Computed values

Within PET-MAD corrected by r²SCAN, by thermodynamic integration, Zr5SiSb3 (P6_3/mcm, no. 193) is found to have a melting point of 2126 K, a heat of fusion by a potential corrected by DFT of 304.2 kJ/mol and a change of volume on melting by a potential corrected by DFT of 11.1 %.
Experimentally, HoAl (Pbcm) has a melting point of 1115 °C, or 1388 K (incongruent (peritectic decomposition)). HoAl (Pbcm) was studied in PET-OMat corrected by r²SCAN, by thermodynamic integration, where its melting point equals 1474 K, its heat of fusion by a potential corrected by DFT equals 35.8 kJ/mol and its change of volume on melting by a potential corrected by DFT equals 5.0 %.
As measured, MgZn2 (P63/mmc) has a melting point of 595 °C (cooling curve). C14 MgZn2 was studied in PET-MAD corrected by r²SCAN, by thermodynamic integration, where its melting point equals 915 K, its heat of fusion by a potential corrected by DFT equals 45.0 kJ/mol and its change of volume on melting by a potential corrected by DFT equals 8.9 %.
In the lab, Mo5Si3 (I4/mcm) shows a melting point of 2453 K. tetragonal Mo5Si3 (I4/mcm) was studied in PET-MAD corrected by r²SCAN, by thermodynamic integration, where its melting point equals 2457 K, its heat of fusion by a potential corrected by DFT equals 335.2 kJ/mol and its change of volume on melting by a potential corrected by DFT equals 7.2 %.